We ran r²SCAN on intermetallic Ca₂ZnGa₃ [P6/mmm, No. 191] and found that its net magnetization is 0.00 Bohr magnetons per atom.

When yttrium oxyselenide (Y₂O₂Se) [I4/mmm, No. 139] is calculated with r²SCAN, the net magnetization is 0.00 Bohr magnetons per atom.

We ran GGA-PBE on zirconium monobromide (ZrBr) [P3m1, No. 156] and found that its net magnetization is 0.00 Bohr magnetons per atom.

When Yb₂FeP₂ (ytterbium iron phosphide) [Cmc2₁, No. 36] is calculated with r²SCAN, the net magnetization is 0.00 Bohr magnetons per atom.

We ran GGA-PBE on the (110) surface of CaScAg2 [Fm-3m] and found that its specific surface energy is 0.74 J m-2.

When ordered LiI₀.₅Cl₀.₅ [P3m1, No. 156] is calculated with r²SCAN, the rigidity modulus is 7.4 GPa and the tensile modulus is 20 GPa.

We ran GGA-PBE on intermetallic CaGdMg₂ [Fm3̄m, No. 225] and found that its rigidity modulus is 21 GPa and its tensile modulus is 51 GPa.

When NaBiTi2O6 [R3] is calculated with r²SCAN, the net magnetization is 0.00 Bohr magnetons per atom.

When Be3NbN3 [P-6m2] is calculated with HSE06, on the structure from r2SCAN, the ε∞ (HSE06) is 8.81.

We ran r²SCAN on beryllium (Be) [Pm3̄n, No. 223] and found that its enthalpy of formation is 0.11 eV/atom.

When MnPO₃ [P3̄1m, No. 162] is calculated with r2SCAN+U, the volumetric mass density is 3.61 g/cm^3.

We ran HSE06@PBE on lithium antimonide (Li₃Sb) [Fm3̄m, No. 225] (-2.25% uniaxial strain parallel to [111]) and found that its computed direct gap Eg,dir is 3.038 eV. As measured, Li3Sb (Fm-3m) has a smallest direct gap of 3.1 eV (film, optical).

When intermetallic ZrRe [Pm3̄m, No. 221] is calculated with r2SCAN+rVV10, the enthalpy of formation is -0.22 eV/atom.

When L12 Pt₃Zn [Pm3̄m, No. 221] is calculated with r²SCAN, the volumetric mass density is 18.29 g/cm^3, the energy relative to competing phases is -11 meV/atom, the cohesive energy per atom is 4.99 eV/atom and the N(EF) is 0.91 per eV per atom.

We ran r²SCAN on Rb₂AgAuSe₂ (rubidium silver gold selenide) [P2/m, No. 10] and found that its computed minimum vertical gap between the valence and conduction bands is 1.83 eV.

We ran a learned potential, which relaxed it where DFT didn't on CoCuBeSi (cobalt copper beryllium silicide) [F4̄3m, No. 216] and found that its equilibrium volume predicted by a machine-learned interatomic potential is 10.16 Å³ per atom, its formation energy E_f from a purely MLIP-based relaxation is -0.190 eV/atom and its energy above the hull after geometry optimization with a machine-learning force field alone is 136 meV/atom.